{"formula": "Ba2InSbO6", "sg": "Fm-3m", "xc": "GW (G0W0@r2SCAN)", "calculated Eg [eV]": 3.09}
{"formula": "CsF₄Lu", "sg": "Cmcm, no. 63", "xc": "r2SCAN", "remark": "without LO-TO splitting", "highest phonon wavenumber at q = 0 (without LO–TO splitting) [1/cm]": 483}
{"formula": "LiNa₂", "sg": "I4/mcm, no. 140", "xc": "r2SCAN", "formation enthalpy [eV per atom]": 0.05}
{"formula": "CaSiSr", "sg": "Pnma, no. 62", "xc": "DD-RSH-CAM with spin-orbit coupling", "calculated Eg [eV]": 0.80}
{"formula": "Ge₂Se₃Sr", "sg": "P3̄m1, no. 164", "xc": "r2SCAN", "high-frequency dielectric constant": 13.48}
{"formula": "Al₃As₄B", "sg": "R3m, no. 160", "xc": "PET-OMAD-S (machine-learned potential)", "bulk modulus B [GPa]": 77}
{"formula": "AlCsGe₃O₈", "sg": "P1̄, no. 2", "xc": "r2SCAN+rVV10", "formation enthalpy [eV per atom]": -2.21}
{"formula": "w-AlN", "xc": "GW (G0W0@PBEsol)", "calculated minimum direct energy gap [eV]": 5.788, "measured": "band gap 6.0 eV (hexagonal)"}
{"formula": "Cu3In2AlO6", "sg": "C2/m", "case": "(100) surface, 7.1 Å film", "xc": "PBE", "surface energy σ [J/m^2]": 1.59}
{"formula": "Al₂AsInP₂", "sg": "I4̄m2, no. 119", "xc": "PBEsol", "remark": "without LO-TO splitting", "highest phonon wavenumber at q = 0 (without LO–TO splitting) [1/cm]": 418}
{"formula": "CrB-type BNi", "case": "(001) in-plane biaxial strain of +1%", "xc": "PET-MAD-S 1.6 (machine-learned potential)", "min. optical phonon freq. at Γ (imag. as negative) [1/cm]": 181.6}
{"formula": "Al₂O₇Rb₂Sb₂", "sg": "P3̄m1, no. 164", "xc": "HSE06", "calculated Eg [eV]": 4.64}
{"formula": "Ba2CaB6O12", "sg": "R-3", "xc": "HSE06", "volume per atom [Å3/atom]": 12.7, "measured": "volume 12.48 Å³/atom (diffraction)"}
{"formula": "AlLiNi₂O₄", "sg": "Cmmm, no. 65", "xc": "PBE+U", "volume per atom [Å3/atom]": 9.1}
{"formula": "AgRhRu₂", "sg": "P3m1, no. 156", "xc": "r2SCAN", "density of states N(E) averaged over approximately EF ± 0.2 eV [states/eV per atom]": 0.997, "mean Fermi velocity ⟨vF⟩ [10⁵ m/s]": 4.327, "modulus of rigidity (Hill average) [GPa]": 96.62, "Young's modulus (Voigt–Reuss–Hill average) [GPa]": 253.5, "elastic stiffness constant C11 [GPa]": 443.8, "elastic stiffness constant C12 [GPa]": 178.3}
{"formula": "EuPt4Ge2", "sg": "Cmmm", "xc": "r2SCAN", "ρ_calc [g/cm^3]": 14.32, "cohesive energy per atom [eV per atom]": 5.32, "DOS at EF [per eV per atom]": 0.70}
{"formula": "anti-CdCl2-type Cs₂O", "xc": "PBEsol", "remark": "without LO-TO splitting", "highest phonon wavenumber at q = 0 (without LO–TO splitting) [1/cm]": 287}
{"formula": "FGeHO", "sg": "P2₁2₁2₁, no. 19", "xc": "HSE06", "calculated Eg [eV]": 3.84}
{"formula": "Cd₃In₄Y", "sg": "P4/mmm, no. 123", "xc": "PBE", "ρ_calc [g/cm^3]": 7.43, "decomposition energy ΔEd (compound minus competing phases) [meV per atom]": 69, "cohesive energy per atom [eV per atom]": 2.10, "DOS at EF [per eV per atom]": 0.45}
{"formula": "AlGaO₈V₂", "sg": "P2, no. 3", "xc": "r2SCAN", "volume per atom [Å3/atom]": 9.4}
{"formula": "CsSbF6", "sg": "Fm-3m", "xc": "r2SCAN", "ρ_calc [g/cm^3]": 2.61, "decomposition energy ΔEd (compound minus competing phases) [meV per atom]": 37, "cohesive energy per atom [eV per atom]": 3.83}
{"formula": "3R-MoSe₂", "sg": "R3m, no. 160", "case": "2D sheet, 4-layer stack", "xc": "PBE+D3(BJ)", "cleavage energy [J/m^2]": 0.58}
{"formula": "AcGaO₃", "sg": "Pm3̄m, no. 221", "xc": "HSE06", "calculated Eg [eV]": 4.94}
{"formula": "CaNi₂P₂", "sg": "I4/mmm, no. 139", "xc": "r2SCAN", "magnetization M [Bohr magnetons per atom]": 0.00}
{"formula": "Se₄TaW", "sg": "Pmmn, no. 59", "case": "2D sheet, 2-layer stack", "xc": "PBE+D3(BJ)", "cleavage energy [J/m^2]": 0.63}
{"formula": "NiAl3", "sg": "P-6m2", "case": "on the lattice of AgAl3", "xc": "r2SCAN", "remark": "doubtful", "density of states N(E) averaged over approximately EF ± 0.2 eV [states/eV per atom]": 0.532, "mean Fermi velocity ⟨vF⟩ [10⁵ m/s]": 6.130}
{"formula": "TaNb2N3", "sg": "Amm2", "case": "W substituting for Ta, 20% W", "xc": "PW91", "density of states N(E) averaged over approximately EF ± 0.4 eV [states/eV per atom]": 0.090}
{"formula": "wurtzite InN", "xc": "PBEsol", "remark": "without LO-TO splitting", "highest phonon wavenumber at q = 0 (without LO–TO splitting) [1/cm]": 560, "measured": "InN (F-43m): highest zone-centre phonon 457 cm⁻¹ (film, Raman scattering)"}
{"formula": "TiCu2Al", "sg": "Fm-3m", "case": "at 8 GPa", "xc": "PBEsol", "remark": "without LO-TO splitting", "highest phonon wavenumber at q = 0 (without LO–TO splitting) [1/cm]": 320}
{"formula": "IOY", "sg": "P4/nmm, no. 129", "xc": "vdW-DF3-opt2", "formation enthalpy [eV per atom]": -2.89}
{"formula": "Lu", "sg": "P6₃/mmc, no. 194", "case": "pressure: 4 GPa", "xc": "r2SCAN", "remark": "doubtful", "mean Fermi velocity ⟨vF⟩ [10⁵ m/s]": 3.343}
{"formula": "tetragonal rutile O₂Sn", "case": "initially in the rutile phase", "xc": "PET-OMAD-S (machine-learned potential)", "bulk modulus B [GPa]": 182, "measured": "bulk modulus 211.73 GPa (rutile, 298 K, isothermal, Hill average from single-crystal constants, ultrasonic pulse)"}